Tl₃Ba₂PaS₆ (C2/m) by HSE06 hybrid DFT → calculated band gap 2.67 eV
Ta₄WRu₃ (I4/mmm) by r2SCAN meta-GGA → unscreened plasma energy of free electrons 4.11 eV, least unscreened plasma energy over polarisations 3.20 eV, lowest plasmon 15.97 eV, sunlight absorbed by an opaque piece 41 %, daylight through a 10 nm film 12 %, width of hyperbolic range 0.00 eV
Ag₃Sn₄ (C2/m) by r2SCAN meta-GGA → absorption of a small sphere in water (400 to 700 nm) 12 μm²/μm³, absorption of a small sphere in water (700 to 1350 nm) 2.2 μm²/μm³
BaAgGa₃ (I4mm) by DFT (PBEsol) → lowest optical phonon at the zone centre (negative if imaginary) 66.74 cm⁻¹
C₁₀H₁₀N₂O (P-1) by r²SCAN+rVV10 → volume 8.6 Å³ per atom [experimental value: volume 9.31 Å³/atom (173 K, diffraction)]
Tl₂PaSb₂S₆ (C2/m) by HSE06 hybrid DFT → calculated least direct gap 1.70 eV
K₃CaCd₂F₉ (P-3m1) by HSE06 hybrid DFT → calculated least direct gap 6.20 eV, calculated band gap with spin-orbit coupling 6.19 eV
Sb₄PTe₇ (P-3m1) by r²SCAN+rVV10 → colour CIELAB (L*) 90, colour CIELAB (a*) -1, colour CIELAB (b*) -3, colour CIELAB (C*) 3